## Ba3Zn2P4 [C2/m]
DFT-r2SCAN results
lattice constant a: 16.58 Å
b-axis length: 4.368 Å
length of lattice vector c: 7.042 Å
calculated density: 4.747 g/cm3
mean nearest-neighbor separation: 2.675 Å
β (conventional cell): 113.8 °

## MgMnCoPt [P-42m]
DFT-r2SCAN results
lattice constant a: 6.054 Å
length of lattice vector c: 6.173 Å
calculated density: 9.782 g/cm3
mean nearest-neighbor separation: 2.597 Å
shortest Mn–neighbor distance in the first coordination shell: 2.547 Å
longest Mn bond length in the first coordination shell: 3.241 Å

## EuIr2Si2 [I4/mmm]
r2SCAN+rVV10 results
lattice constant a: 4.089 Å
length of lattice vector c: 10.108 Å
measured: a = 4.074, c = 10.108 Å (diffraction)

## celestine (SrSO4) [Pnma]
vdW-DF-cx results
lattice constant a: 8.349 Å
b-axis length: 5.336 Å
length of lattice vector c: 6.874 Å
measured: a = 8.354, b = 5.346, c = 6.867 Å (diffraction, on the paper's own axes)

## Ba2In [Pnma]
DFT-r2SCAN results
lattice constant a: 8.139 Å
b-axis length: 5.939 Å
length of lattice vector c: 10.98 Å
calculated density: 4.873 g/cm3
mean nearest-neighbor separation: 3.595 Å
minimum interatomic distance: 3.552 Å

## ZrCu4Cd [F-43m]
DFT-r2SCAN results
lattice constant a: 7.000 Å
calculated density: 8.867 g/cm3
mean nearest-neighbor separation: 2.615 Å

## LaVO4 [P21/c]
DFT-PBEsol results
lattice constant a: 6.660 Å
b-axis length: 7.243 Å
length of lattice vector c: 8.321 Å
lattice angle β: 125.53 °
measured: b = 7.276, c = 6.724 Å (monoclinic monazite, 300 K, P21/n setting, powder XRD, on the paper's own axes)